Simulation summary

| Compound | Space group | System | Method | Thermodynamic driving force for aqueous decomposition at pH 7 and a potential of 1.23 V [eV per atom] | Atomic fraction lost to dissolution or gas evolution at pH 7 and 1.23 V (excluding O and H) [%] | Pilling–Bedworth ratio for the O-containing solids formed at pH 7 and 1.23 V |
|---|---|---|---|---|---|---|
| monoclinic Co2Cr3O12 | P2_1/c | pH: 7 | a Pourbaix diagram (r2SCAN, with tabulated energies of ions and oxides) | 0.14 | 60 | 0.3 |